Computed values

MnIrSn [F-43m] was studied in PBE0, where its volume per atom equals 20 Å³/atom. Experimentally, it has a volume of 19.69 Å³/atom (diffraction). ZnHg₃S₂Se₂ [C2, No. 5] was studied in r²SCAN (remark: doubtful: it includes the strain energy of another functional's geometry), where its E_f equals -0.4 eV/atom. The Zn_Te defect in MgZn₂Te₃ [Cc, No. 9] (site 4a at 0.37 0.24 0.63) was studied in r2SCAN+rVV10 with HSE06 band edges, where its zero-phonon line for hole capture in charge state -1 equals 1.62 eV, its structural relaxation energy after a defect of charge -1 captures a hole equals 0.33 eV, its average phonon energy ⟨ħω⟩ for hole trapping at a defect of charge -1 equals 18 meV, its Huang–Rhys factor S (lower bound, hole capture, q = -1) equals 18.6, its ΔE_b (classical, nonradiative hole capture, q = -1) equals 1.27 eV and its luminescence peak if a centre of charge -1 captures a hole radiatively equals 1.29 eV. Within r2SCAN+rVV10, Ba₅Bi₂OSe [P4/mmm, No. 123] is found to have an E above hull of 53 meV per atom, a cohesive energy E_c of 4.24 eV/atom, a volumetric mass density of 5.91 g/cm^3 and an E_form (SOC) of -1.813 eV/atom. Ir3Rh3Sn2 [R-3m] (2 + 2 superlattice) was studied in PET-OMAD-S (machine-learned potential), where its E_f equals -0.1 eV/atom. Within HSE, Rb₃VO₃Se [P2₁/m, No. 11] is found to have a theoretical direct band gap of 4.01 eV and a theoretical E_g (with SOC) of 3.96 eV. WNiP2 [P63/mmc] was studied in r²SCAN, where its plasma frequency ω_p equals 3.50 eV, its root mean square (RMS) electron velocity on the Fermi surface equals 5.18 ×10⁵ m/s, its resistivity–mean free path product (ρλ) equals 21.1 ×10⁻¹⁶ Ω m², its plasma frequency along the direction where it is lowest equals 3.42 eV, its Drude plasma energy (maximum over directions) equals 3.65 eV and its product of resistivity and electron mean free path along the most favourable axis equals 20.0 ×10⁻¹⁶ Ω m². Zr₃Ir₂PdAl₃ [P6̄2m, No. 189] was studied in PET-OMat-S (machine-learned potential), where its elastic tensor component C44 equals 91.20 GPa, its Poisson's ratio from the Hill-averaged bulk and shear moduli equals 0.346, its v_L (polycrystal) equals 4.917 km s⁻¹, its transverse acoustic velocity v_T in polycrystalline form equals 2.388 km s⁻¹ and its Debye temperature from elastic constants equals 306.9 K. the Cu₁₆Hg₇IrSi₈Te₂₄S₈(001) surface [Cm, No. 8] was studied in r2SCAN+rVV10, where its surface energy equals 0.5 J/m2. Within r²SCAN, MgSO₄ (magnesium sulfate) [Pnma, No. 62] is found to have a bulk modulus B_0 of 38 GPa. As measured, MgSO4 (Cmcm) has a bulk modulus of 64.11 GPa (neutron powder diffraction to 6.4 GPa at room temperature). Within Stillinger-Weber (force field), CdZn5S4Se2 [P3m1] (+3.38% shear strain between [11-20] and [1-100]) (remark: without LO-TO splitting) is found to have an ω_max(Γ) of 458 cm-1. hexagonal Ti(0001)/rhombohedral InSe(0001) was studied in r2SCAN+rVV10 (remark: this method failed a lab check: work of separation), where its W_sep equals 2.30 J/m2. Within r2SCAN+rVV10 with HSE06 band edges, the Srᵢ defect in SrCuSb [P6₃/mmc, No. 194] (in the growth that favours it most) (remark: further charges may be stable) is found to have a defect formation enthalpy with the Fermi energy at midgap of 5.06 eV. glassy Ta₁₄.₅Al₁₁.₈Hf₄.₃Si₂.₃O₆₇.₁ was studied in r2SCAN with HSE06's shift (remark: a learned potential made the glass), where its theoretical optical band gap E_g from the Tauc plot equals 5.05 eV and its n (λ = 633 nm) equals 1.899. Within r²SCAN, AuInSn [F-43m] is found to have a D(E_F) with spin-orbit interaction of 0.32 per eV per atom. C₁₂H₈Cl₂FeO₄S₈ [P1̄, No. 2] was studied in r2SCAN+rVV10, where its elastic modulus c45 equals -3.1 GPa, its elastic modulus c46 equals 7.4 GPa and its elastic modulus c56 equals -0.6 GPa. Within r²SCAN, Nb₃Si₂ [P4/mbm, No. 127] is found to have a width of the hyperbolic frequency range of 0.00 eV and an absorptive part ε_2 of the interband dielectric function averaged from 800 to 2500 nm of 39. Ca₂Ir₁₂Si₇ [P6̄, No. 174] was studied in r²SCAN, where its interband imaginary permittivity ε″ at 0.5 eV equals 60, its interband imaginary permittivity ε″ at 0.75 eV equals 40, its interband imaginary permittivity ε″ at 1 eV equals 27, its interband imaginary permittivity ε″ at 1.25 eV equals 33, its interband imaginary permittivity ε″ at 1.5 eV equals 34 and its interband imaginary permittivity ε″ at 2 eV equals 20. Ag3Cu2In [P-6m2] was studied in HSE03, where its N(E) within ~0.2 eV of E_F equals 0.242 states/eV per atom. 3R-ZrCl2 [R3m] (at 600 K) was studied in r2SCAN+rVV10, where its κ_L,a equals 18 W/m-K, its phonon thermal conductivity along b equals 18 W/m-K and its phonon thermal conductivity parallel to c equals 0.92 W/m-K. Ba₃YHf₂O₉ [P3̄m1, No. 164] was studied in r²SCAN, where its total spin moment M_spin with spin–orbit coupling (SOC) equals 0.99 μB per formula unit. the ordered Ba₀.₈Sr₀.₂F₂(121) surface [I4/m, No. 87] (top layer F, then 4 F, from the bulk band edges) was studied in r²SCAN, where its surface IP equals 7.9 eV. La₂ZnP [Cmcm, No. 63] was studied in r2SCAN+rVV10, where its μ_Zn equals 0.05 μ_B. α-GeSe [Pnma] (temperature: 300, bands: hse06, carriers: holes, doping: 19) was studied in strained cells' stresses (r2SCAN+D4), where its longitudinal elastic modulus (AMSET input) equals 52 GPa. SrLa₂Mn₂O₇ [I4/mmm, No. 139] was studied in r2SCAN+U, where its bulk modulus B_0 equals 158 GPa. Within r²SCAN, LiNbO3-type zinc metatitanate [R3c, No. 161] is found to have a specific heat (300 K) of 0.606 J g⁻¹ K⁻¹. Within r²SCAN, AcP₃O₉ [C222₁, No. 20] is found to have an Ac-site V_zz of 22.0 ×10²¹ V/m² and an asymmetry parameter η of the Ac EFG tensor of 0.91. Within r2SCAN+rVV10 shifted to the HSE06 gap, Ba3Sr3Sb2P4 [P-62m] is found to have a theoretical excess of the optical onset over the energy gap of 0.72 eV and a photon energy at which the direct absorption coefficient reaches 10 μm⁻¹ of 2.04 eV. Rb₂WClI₄Br [I4mm, No. 107] was studied in GGA-PBEsol, where its E_f equals -1.0 eV/atom. Within r2SCAN+U, ZnFeP2O7 [P-1] is found to have a conduction-band effective mass of 0.81 m₀. layered perovskite LiLaTiO₄ was studied in r²SCAN, where its E_f equals -3.3 eV/atom. Within r2SCAN with spin–orbit coupling, 2H delafossite copper indium oxide (remark: The undoped crystal's own electrons and holes change the coefficient by 10 μV/K or more up to 10¹⁹ per cm³ at 600 K and up to 10²⁰ at 900 K, and the second set's often at heavier doping and lower temperature too. Those values, of which some even have their sign reversed, hang on the gap, and on giving electrons and holes the same relaxation time. r2SCAN usually makes a gap too narrow. HSE06 gives these bands a gap of 1.68 eV) is found to have a S_undoped(600 K) with DOS scattering of -522 μV/K and a S_undoped(900 K) with DOS scattering of -350 μV/K.